Simulation summary

r²SCAN+rVV10 gives Ba<sub>4</sub>Pd [P2/m, #10] an electric field gradient V<sub>zz</sub> at Pd of -3.93 ×10²¹ V/m², an asymmetry parameter of the electric field gradient at Pd of 0.13, an absolute value of eQV_zz/h at the palladium nucleus of 62.7 MHz and a highest ν<sub>NQR</sub>(Pd) of 18.7 MHz.

PET-OMAD-S (machine-learned potential) predicts that Hf<sub>2</sub>Zr<sub>4</sub>B<sub>3</sub>C [C2, #5] has an E<sub>form</sub> of -0.47 eV per atom.

r²SCAN predicts that Ca<sub>3</sub>LaSi<sub>8</sub> [P-4m2, #115] has an absorptive part of the interband relative permittivity at 3 eV of 12 and an absorptive part of the interband relative permittivity at 5 eV of 8.5.

r²SCAN+rVV10 gives scandium sesquiselenide (Sc<sub>2</sub>Se<sub>3</sub>) [P2<sub>1</sub>/m, #11] (at 600 K) a cubic anharmonic force as a percentage of the harmonic force at classical thermal displacements of 26, a % of heat-carrying phonon scattering from 4ph processes of 10 and a Wigner coherence term as a percentage of total κ<sub>L</sub> of 9.

r²SCAN+rVV10 shifted to the HSE06 gap gives C15H12ClF2N3O3 [P-1] a n (λ = 589 nm, E at 41° to a) of 1.57, a principal refractive index at 589 nm (axis inclined 26° to c) of 2.09 and an index of refraction at 46° to the b-axis for a wavelength of 589 nm of 2.26.

r²SCAN predicts that TmCuAs<sub>2</sub> [P4/nmm, #129] has an average interband ε₂ between 800 and 2500 nm of 16.

r²SCAN predicts that Cu3Au-type NbIr<sub>3</sub> has an electric field gradient V<sub>zz</sub> at Nb of 0.00 ×10²¹ V/m².

r²SCAN predicts that Cu<sub>2</sub>InAlS<sub>4</sub> [I-4, #82] (remark: signs depend on the cell's orientation) has a r51 (ionic) of -0.08 pm/V, a r13 (ionic) of -0.15 pm/V, a r41 (ionic) of 1.22 pm/V and a r63 (ionic) of 1.16 pm/V.

r²SCAN gives B20 iron monosilicide a G of 134 GPa, a modulus of elasticity of 328 GPa, a lateral contraction ratio ν of 0.22, a ρ of 6.35 g/cm3, a bulk modulus of 197 GPa and a universal anisotropy factor A<sub>U</sub> of 0.01. When it is measured, the shear modulus is 116.5 GPa (ultrasonic interferometry with synchrotron X-rays), the Young's modulus is 312 GPa (polycrystal, 273 K, flexural resonance), the density is 6.1 g/cm³ (cubic, 298 K) and the bulk modulus is 160 GPa (B20, powder, neutron diffraction).

r²SCAN predicts that a v<sub>Li</sub>[0] center in a sheet of LiZnCl<sub>3</sub> (40-atom cell) (remark: doubtful) has a WF of 8.10 eV.

LDA predicts that CoBiS [Pmn2<sub>1</sub>, #31] has a lowest optical phonon frequency at Γ (imaginary shown as negative) of 89.54 cm^-1.

r²SCAN predicts that Ba2Cu2Cd2S5 [C2/m] has an energy above the ground-state hull of 9 meV per atom, a cohesive energy E<sub>c</sub> of 3.86 eV per atom and a ρ of 5.13 g/cm3.

r²SCAN gives ZrTaAlC [P-3m1, #164] a plasma frequency of 3.34 eV, a root-mean-square Fermi velocity of 4.56 ×10⁵ m/s, an interconnect figure of merit ρλ of 21.6 ×10⁻¹⁶ Ω m², a minimum unscreened plasma frequency of 2.34 eV, a max. plasma freq. of 3.74 eV and a ρ<sub>0λ</sub> along the best axis of 17.4 ×10⁻¹⁶ Ω m².

PBEsol gives ScNbRuIn [P4mm, #99] (+1.6% uniaxial strain along [100]) a mean density of states in a window of roughly ±0.2 eV centred on E<sub>F</sub> of 0.790 states/eV per atom, a mean carrier speed at the Fermi energy of 2.466 10⁵ m/s, a strain energy of 2.877 meV per atom and a uniaxial stress (+ tensile, − compressive) of 3.059 GPa.

r²SCAN predicts that NaFeHfS<sub>3</sub> [P-1, #2] has a computed E<sub>g</sub> of 0.29 eV.

r²SCAN+rVV10 shifted to the HSE06 gap gives Na<sub>2</sub>Li<sub>2</sub>SrBi<sub>2</sub> [R-3m, #166] a n<sub>⊥c</sub> (λ = 589 nm) of 4.11 and a refractive index at 589 nm for light polarized along c of 4.48.

r²SCAN gives Pd<sub>2</sub>Cu<sub>13</sub> [P-1, #2] a NN Cu–Cu separation of 2.50 angstrom and a d<sub>NN</sub>(Pd–Cu) of 2.56 angstrom.

r²SCAN gives BaSrInGa [Amm2, #38] a G of 14.2 GPa, a modulus of elasticity of 35.9 GPa, a lateral contraction ratio ν of 0.26, a ρ of 4.72 g/cm3, a bulk modulus of 24.6 GPa and a universal anisotropy factor A<sub>U</sub> of 1.3.

r²SCAN+U predicts that Gd<sub>2</sub>Ni<sub>2</sub>O<sub>5</sub> [P4/mmm, #123] has a G of 57.8 GPa, a modulus of elasticity of 153 GPa, a lateral contraction ratio ν of 0.33, a ρ of 8.18 g/cm3, a bulk modulus of 140 GPa and a universal anisotropy factor A<sub>U</sub> of 3.2.

HSE06 predicts that Rb<sub>2</sub>Ce<sub>2</sub>DyS<sub>6</sub> [C2/m, #12] (remark: 4f levels left out) has a computed E<sub>g</sub> (one spin channel) of 3.63 eV.

r²SCAN+rVV10 predicts that C<sub>34</sub>H<sub>24</sub>Cl<sub>2</sub>O<sub>6</sub> [P-1, #2] has an energy above the ground-state hull of 249 meV per atom, a cohesive energy E<sub>c</sub> of 5.27 eV per atom and a ρ of 1.55 g/cm3.

r²SCAN gives a (001)-oriented HfMnSi surface [Pnma, #62] (Mn-terminated, with Si beneath) a surface energy σ of 2.32 J/m².

r²SCAN+rVV10 gives K2MgU2Te6 [C2/m] a total DOS at the Fermi energy calculated with SOC of 0.20 per eV per atom.

HSE06 gives CaMnTi<sub>8</sub>(PO<sub>4</sub>)<sub>12</sub> [R-3, #148] a computed E<sub>g</sub> of 4.14 eV.

r²SCAN predicts that GdCuSTe [R-3m, #166] has an orientationally averaged effective hole mass (harmonic average) of 0.472 mₑ and a largest atomic spin magnetic moment of 6.762 Bohr magnetons.

HSE06 predicts that C<sub>20</sub>H<sub>42</sub>S<sub>2</sub> [P-1, #2] has a computed smallest valence-to-conduction band separation at the same k-point of 5.86 eV and a computed band-gap energy (incl. SOC) of 5.65 eV.

PBEsol gives a (10-10)-oriented Ca<sub>2</sub>CuAl<sub>3</sub> surface [P6<sub>3</sub>/mmc, #194] (14.5 Å film) a WF of 3.00 eV.

HSE06 gives Hf<sub>Si</sub>–F<sub>i</sub> in α-quartz silicon(IV) oxide [P3<sub>2</sub>21, #154] (remark: Hf_Si–F_i can rearrange into a lower defect; shallow levels aren't counted) a minimum stable charge of -1 e.

r²SCAN gives LaMgAl [P6<sub>3</sub>/mmc, #194] a cell volume per atom of 26.3 Å3/atom.

rSCAN predicts that rock-salt yttrium(III) nitride [Fm-3m, #225] has a computed minimum vertical band gap of 0.971 eV. In the lab, it shows a smallest direct gap of 1.45 eV (powder, optical absorption edge).

r²SCAN gives ZrTi2AgN [P4/mmm, No. 123] an unscreened Drude plasma frequency ħω_p of 2.68 eV, a smallest eigenvalue of the unscreened plasma frequency tensor of 2.36 eV, a lowest plasmon energy of 13.68 eV, a fraction of incident sunlight absorbed by an opaque specimen of 46 %, a T<sub>vis</sub> of a 10 nm film of 24 % and a width of the hyperbolic region of 0.00 eV.

r²SCAN gives amorphous Nd0.6Sc0.4O1.09N0.27 on GaN (remark: a learned potential made the glass) an insulator mass density ρ of 5.545 g/cm3 and an ε<sub>∞</sub> of the gate dielectric of 4.717.